Computed values

Calculations on beta-gallium(II) sulfide (P6₃/mmc, No. 194) with HSEsol yield an elastic modulus C33 of 10.1 GPa, an elastic modulus C44 of 3.7 GPa and an elastic modulus C66 of 45.2 GPa. As measured, it has a C33 of 35.8 GPa (β, single crystal, Brillouin scattering), a C44 of 9.8 GPa (Brillouin scattering by Polian et al.) and a C66 of 44.3 GPa (Brillouin scattering by Polian et al.). Calculations on S₂TlYb (P6₃/mmc, No. 194) with DFT-HSE06 yield an elastic modulus C33 of 94.36 GPa, an elastic modulus C44 of 23.13 GPa, a νH of 0.266, a longitudinal acoustic velocity (polycrystalline average) of 3.466 km s⁻¹, an aggregate shear-wave velocity VS of 1.957 km s⁻¹ and a Debye temperature derived from elastic moduli of 221.2 K. Calculations on AgCuTi (I4mm, No. 107) with DFT-PBEsol yield an elastic modulus C33 of 214.6 GPa, an elastic modulus C44 of 75.96 GPa, a largest single-site spin moment (m_max) of 0.269 Bohr magnetons, a direction-averaged Drude plasma frequency of 2.655 eV, a Drude plasma frequency for light polarized in the basal plane of 2.871 eV and a free-carrier plasma energy in the c direction of 2.159 eV. Calculations on MgSn4Te5 (I4/m) with DFT-r2SCAN yield an elastic modulus C33 of 110.1 GPa, an elastic modulus C44 of 16.91 GPa, a νH of 0.243, a longitudinal acoustic velocity (polycrystalline average) of 3.635 km s⁻¹, an aggregate shear-wave velocity VS of 2.119 km s⁻¹ and a Debye temperature derived from elastic moduli of 222.0 K. With revTPSS, we obtain for Bi₂MnTe₄ (manganese bismuth telluride) (R-3m, No. 166) an elastic modulus C33 of 27.1 GPa, an elastic modulus C44 of 16.3 GPa and an elastic modulus C66 of 21.0 GPa. With DFT-PBEsol, we obtain for NPdZr₂ (P6₃/mmc, No. 194) an elastic modulus C33 of 311.2 GPa, an elastic modulus C44 of 54.06 GPa, a νH of 0.342, a longitudinal acoustic velocity (polycrystalline average) of 5.632 km s⁻¹, an aggregate shear-wave velocity VS of 2.763 km s⁻¹ and a Debye temperature derived from elastic moduli of 372.1 K. With DFT-HSE06, we obtain for TaSi2C3 (P63mc) an elastic modulus C33 of 489.8 GPa, an elastic modulus C44 of 68.28 GPa, a νH of 0.273, a longitudinal acoustic velocity (polycrystalline average) of 7.631 km s⁻¹, an aggregate shear-wave velocity VS of 4.261 km s⁻¹ and a Debye temperature derived from elastic moduli of 624.5 K. Calculations on AlGaSe₄Zn (I-4, No. 82) with DFT (LDA) yield an elastic modulus C33 of 74.59 GPa, an elastic modulus C44 of 39.37 GPa, a highest Γ-point phonon frequency of the simulation cell of 374.9 cm⁻¹, an enthalpy of mixing ΔH_mix from the I-4 end members ZnAl₂Se₄ and ZnGa₂Se₄ of 1.819 meV per atom, a νH of 0.253 and a longitudinal acoustic velocity (polycrystalline average) of 4.123 km s⁻¹. Calculations on cubic perovskite potassium magnesium fluoride with DFT-PBEsol yield an elastic modulus C33 of 138 GPa, an elastic modulus C44 of 45.2 GPa and an elastic modulus C66 of 45.2 GPa. Experimentally, it has a C44 of 49.83 GPa. With B3LYP, we obtain for rock salt europium telluride an elastic modulus C33 of 74.6 GPa, an elastic modulus C44 of 16.8 GPa and an elastic modulus C66 of 16.8 GPa. When it is measured, the C44 is 16.3 GPa (77.6 K). Calculations on CaCuGa₂Pd (I-4m2, No. 119) with DFT-PBEsol yield an elastic modulus C33 of 108.7 GPa, an elastic modulus C44 of 16.05 GPa, a νH of 0.411, a longitudinal acoustic velocity (polycrystalline average) of 3.898 km s⁻¹, an aggregate shear-wave velocity VS of 1.515 km s⁻¹ and a Debye temperature derived from elastic moduli of 194.3 K. With DFT-PBEsol, we obtain for CaSc2Te3 (P-3m1) an elastic modulus C33 of 86.38 GPa, an elastic modulus C44 of 46.94 GPa, a direction-averaged Drude plasma frequency of 3.010 eV, a Drude plasma frequency for light polarized in the basal plane of 3.534 eV, a free-carrier plasma energy in the c direction of 1.486 eV and an orientation-averaged ρλ product of 26.84 10⁻¹⁶ Ω m².